{"compound": "tetragonal CrGeP₂", "space_group": "I4̄2d", "method": "GGA-PBE", "mean atomic volume [A^3/atom]": 20.2}
{"compound": "YTiO3", "space_group": "P63/mmc", "method": "optB86b-vdW", "mean atomic volume [A^3/atom]": 12.7, "measured": "YTiO3 (Pnma): volume = 11.55 Å³/atom (293 K, diffraction)"}
{"compound": "tetragonal Al₅MoNbTi", "space_group": "P4/mmm", "method": "GGA-PBE", "mean atomic volume [A^3/atom]": 16.1}
{"compound": "tetragonal HfSiC₂", "space_group": "P4̄m2", "method": "r²SCAN", "mean atomic volume [A^3/atom]": 13.0}
{"compound": "rhombohedral HfEuO₃", "space_group": "R3̄c", "method": "GGA-PBE", "mean atomic volume [A^3/atom]": 13.9}
{"compound": "hcp Li", "space_group": "P63/mmc", "system": "+3% uniaxial strain along [0001]", "method": "GGA-PBE", "mean atomic volume [A^3/atom]": 20.7, "measured": "unstrained Li (P63/mmc): volume = 21.34 Å³/atom (78 K, diffraction)"}
{"compound": "tetragonal Ni₄V₅P₄", "space_group": "I4/m", "method": "GGA-PBE", "mean atomic volume [A^3/atom]": 11.9}
{"compound": "CaNiGa3Ge", "space_group": "I4mm", "method": "r²SCAN", "mean atomic volume [A^3/atom]": 17.5}
{"compound": "rhombohedral GaInMgTe₄", "space_group": "R3m", "method": "r2SCAN+rVV10", "mean atomic volume [A^3/atom]": 32.4}
{"compound": "wolframite InTaO4", "space_group": "P2/c", "method": "GGA-PBEsol", "mean atomic volume [A^3/atom]": 12.1, "measured": "volume = 11.98 Å³/atom (diffraction)"}
{"compound": "cubic BaLiF₃", "space_group": "Pm3̄m", "system": "uniaxial strain ε = +3% along [001]", "method": "WC", "mean atomic volume [A^3/atom]": 12.8}
{"compound": "YCCl", "space_group": "P21/c", "method": "r2SCAN+rVV10", "mean atomic volume [A^3/atom]": 19.9}
{"compound": "α-Al₂ZnS₄", "method": "PBEsol+D3", "mean atomic volume [A^3/atom]": 17.4, "measured": "volume = 17.88 Å³/atom (diffraction)"}
{"compound": "LiMg2TcN4", "space_group": "I-42m", "method": "r²SCAN", "mean atomic volume [A^3/atom]": 12.6}
{"compound": "2H-SiC", "space_group": "P63mc", "system": "-1% biaxial strain in the (10-10) plane", "method": "GGA-PBE", "mean atomic volume [A^3/atom]": 10.4, "measured": "unstrained SiC (P63mc): volume = 10.34 Å³/atom (diffraction)"}
{"compound": "Cu2SnBr6", "space_group": "C2/m", "method": "r2SCAN+rVV10", "mean atomic volume [A^3/atom]": 28.1}
{"compound": "hexagonal Fe₆NbGe₆", "space_group": "P6/mmm", "method": "PET-OMat-S (machine-learned potential)", "mean atomic volume [A^3/atom]": 13.5, "measured": "volume = 13.40 Å³/atom (diffraction)"}
{"compound": "trigonal SiSe₂", "space_group": "P3₂21", "method": "SCAN", "mean atomic volume [A^3/atom]": 25.5, "measured": "SiSe2 (Ibam): volume = 28.28 Å³/atom (diffraction)"}
{"compound": "orthorhombic PtNaRbAs₂", "space_group": "Pbcm", "method": "r²SCAN", "mean atomic volume [A^3/atom]": 32.7}
{"compound": "monoclinic ScLi₁₂F₁₅", "space_group": "C2/m", "method": "r²SCAN", "mean atomic volume [A^3/atom]": 8.8}
{"compound": "monoclinic HgO₂", "space_group": "C2/m", "method": "optB86b-vdW", "mean atomic volume [A^3/atom]": 15.6, "measured": "HgO2 (Pbca): volume = 14.62 Å³/atom (diffraction)"}
{"compound": "tetragonal HfTlNaF₆", "space_group": "P4/nmm", "method": "r²SCAN", "mean atomic volume [A^3/atom]": 17.8}
{"compound": "cubic CdLu₂Se₄", "space_group": "Fd3̄m", "method": "r2SCAN+rVV10", "mean atomic volume [A^3/atom]": 27.2}
{"compound": "orthorhombic RbSb", "space_group": "Cmmm", "system": "NSP calculation", "method": "r2SCAN+rVV10", "mean atomic volume [A^3/atom]": 39.7, "measured": "RbSb (P21/c): volume = 41.24 Å³/atom (293 K, diffraction)"}
{"compound": "rhombohedral PdF₃", "space_group": "R3̄c", "method": "PET-OMat-S (machine-learned potential)", "mean atomic volume [A^3/atom]": 13.8, "measured": "volume = 12.78 Å³/atom (diffraction)"}
{"compound": "alpha-Sn", "space_group": "Fd-3m", "system": "-0.8% uniaxial strain along [110]", "method": "GGA-PBEsol", "mean atomic volume [A^3/atom]": 34.7, "measured": "unstrained Sn (Fd-3m): volume = 34.19 Å³/atom (diffraction)"}
{"compound": "tetragonal Zn₃Ba₂P₂O₂", "space_group": "I4/mmm", "method": "r2SCAN+rVV10", "mean atomic volume [A^3/atom]": 18.1}
{"compound": "PbCl2-type BaBrCl", "space_group": "Pnma", "method": "r2SCAN0", "mean atomic volume [A^3/atom]": 31.4}
{"compound": "orthorhombic Na₄P₂O₇", "space_group": "P2₁2₁2₁", "method": "r²SCAN", "mean atomic volume [A^3/atom]": 12.9, "measured": "volume = 13.09 Å³/atom (diffraction)"}
{"compound": "B1 CaO", "method": "PBE+D3", "mean atomic volume [A^3/atom]": 14.0, "measured": "volume = 13.91 Å³/atom (diffraction)"}
{"compound": "triclinic SnZrS₃Te", "space_group": "P1", "system": "superlattice with 1/1 periodicity", "method": "r²SCAN", "mean atomic volume [A^3/atom]": 33.0}
{"compound": "rhombohedral SnBaF₆", "space_group": "R3̄", "method": "r²SCAN", "mean atomic volume [A^3/atom]": 14.6}